Calculated properties

DFT (r2SCAN) run on Rb2KMoO3F3 (R3) finished: total magnetic moment per atom = 0.00 Bohr magnetons per atom
DFT (PBEsol) run on BaIr2Si2 (I4/mmm) finished: enthalpy of formation = -0.82 eV/atom
DFT (PBE) run on FeNiGe (Pnma) finished: total magnetic moment per atom = 0.00 Bohr magnetons per atom
DFT (r2SCAN) run on CaIrAs (Pmc21) finished: total magnetic moment per atom = 0.00 Bohr magnetons per atom
DFT (r2SCAN) run on cesium hexafluorotantalate (R-3) finished: enthalpy of formation = -3.54 eV/atom
MACE-MPA-0 (machine-learned potential) run on NiRhAl (P3m1) finished: volume per atom = 13.0 Å³/atom
DFT (PBEsol) run on K2Lu3Zn6Ge4 (P-3m1) finished: volume per atom = 21.6 Å³/atom
PET-OMAD-S (machine-learned potential) run on lutetium (P63/mmc) (remark: without LO-TO splitting) finished: highest phonon wavenumber at q = 0 (without LO–TO splitting) = 112 cm⁻¹
r2SCAN+SOC run on TaVC2 (P-6m2) finished: density of states N(E) averaged over approximately EF ± 0.2 eV = 0.538 states/eV per atom, mean Fermi velocity ⟨vF⟩ = 4.622 10⁵ m/s
DFT (r2SCAN) run on BaRh (Cmcm) finished: room-temperature resistivity = 30.0 micro-ohm cm
DFT (PBE) run on WMoB (P3m1) finished: density of states N(E) averaged over approximately EF ± 0.2 eV = 0.401 states/eV per atom, mean Fermi velocity ⟨vF⟩ = 5.779 10⁵ m/s
vdW-DF-cx run on joséite-B (Bi4Te2S) finished: enthalpy of formation = -0.21 eV/atom
VASP (PBEsol) run on Zn-doped (10^19.9 cm⁻³) GaSb alloyed with 38% AlSb and grown at 500 °C with an anion share of 0.55 finished: log10 hole carrier concentration (cm-3) = 19.90, log₁₀ of the charge carried by compensating defects in e per cm³ = 13.48, log₁₀ solid solubility (cm⁻³) = 20.45, chemical potential excess over saturation = -0.257 eV
DFT (PBE) run on K3Br3F10 (Cmmm) finished: D_calc = 2.07 g/cm³, energy relative to competing phases = 15 meV atom⁻¹, cohesive energy = 2.82 eV/atom
r2SCANh run on Ra2AcBiO6 (C2/m) finished: theoretical minimum direct band gap = 3.77 eV, D_calc = 9.03 g/cm³, energy relative to competing phases = -77 meV atom⁻¹
optB86b-vdW run on germanium arsenide (P2/m) finished: volume per atom = 25.3 Å³/atom
PBEsol with the coupling to phonons run on HfTiN2 (I41/amd) finished: linear specific heat coefficient = 6.65 mJ/(mol K²)
DFT (PBE) run on rock-salt potassium bromide, at 6 GPa (remark: doubtful) finished: coefficient of linear expansion at room temperature averaged over the three principal axes = 13.93 10⁻⁶/K, mean Gruneisen parameter ⟨γ⟩ (300 K) = 1.199; vs observed: KBr (Fm-3m) at ambient pressure: Grüneisen parameter 1.43 (adiabatic decompression); KBr (cubic, Fm-3m) at ambient pressure: linear thermal expansion coefficient 43 10⁻⁶/K (single crystal)
DFT (LDA) run on HfZrC2 (R-3m) finished: density of states N(E) averaged over approximately EF ± 0.2 eV = 0.149 states/eV per atom
SevenNet-0 (machine-learned potential) run on D0a TaNi3, +1% uniaxial strain along [001] finished: E(ε) − E(0) = 0.605 meV atom⁻¹, uniaxial stress σ (positive in tension) = 1.588 GPa
DFT (PBEsol) run on MgAl2O4 spinel (Fd-3m), -1.5% biaxial strain in the (001) plane, other dimensions held finished: wavenumber of the lowest-lying optical phonon at the Brillouin zone centre (negative if imaginary) = 252.9 cm⁻¹, average high-frequency dielectric constant = 3.058, orientationally averaged refractive index in the long-wavelength limit = 1.749, optical birefringence (extraordinary minus ordinary) = 0.003; vs observed: unstrained MgAl2O4 (Fd-3m): electronic permittivity 2.95 (square of refractive index, labelled sodium D line); unstrained MgAl2O4 (spinel, Fd-3m): refractive index 1.718 (at 589 nm, red gem spinel)
PBE+D3(BJ) run on Ga2SeS (P3m1), atomically thin sheet, 1 layer finished: cleaving energy = 0.30 J/m^2
PBEsol+DMFT at 600 K run on GaRuO4 (I41md), double counting: following, kelvin: 600 finished: magnetic-ion contribution to the states at the poorer edge of the DMFT gap (0 if there is no gap or a wide band sets it) = 53 %
DFT (r2SCAN) run on rubidium bromate (R3m) finished: D_calc = 3.94 g/cm³, cohesive energy = 2.80 eV/atom
an optimally tuned hybrid with spin-orbit coupling run on beta-tantalum oxynitride (P21/c) finished: theoretical energy band gap = 2.99 eV; vs observed: band gap 2.5 eV
DFT (r2SCAN) run on HfF2 (I4/mmm) finished: density of states N(E) averaged over approximately EF ± 0.2 eV = 0.518 states/eV per atom, mean Fermi velocity ⟨vF⟩ = 3.757 10⁵ m/s, direction-averaged Drude plasma frequency = 4.370 eV, ωp (basal plane) = 2.854 eV, intraband plasma energy for polarisation parallel to the c axis = 6.402 eV, orientation-averaged ρλ product = 11.10 10⁻¹⁶ Ω m²
DFT (PBEsol) run on CuAu-ordered Ga2AsP finished: incompressibility = 77 GPa
DFT (PBEsol) run on strontium lanthanum gallate (I4mm) finished: εs = 32.0; vs observed: SrLaGaO4 (alloy, I4/mmm): static permittivity 22 (microwave)
DFT (r2SCAN) run on UCo4B4 (P42/nmc) finished: D_calc = 9.76 g/cm³, energy relative to competing phases = 17 meV atom⁻¹, cohesive energy = 5.80 eV/atom, total density of states (TDOS) at EF = 0.52 per eV per atom; vs observed: density 9.39 g/cm³ (CeCo4B4 type, X-ray diffraction)
DFT (PBE) run on Pb2STe (C2/m) finished: volume per atom = 31.2 Å³/atom
r2SCAN+rVV10 run on Cs2AlBS4 (Fddd) finished: theoretical minimum direct band gap = 3.62 eV
DFT (r2SCAN) run on Li4Ca2O(BO3)2 (C2/m) finished: enthalpy of formation = -2.68 eV/atom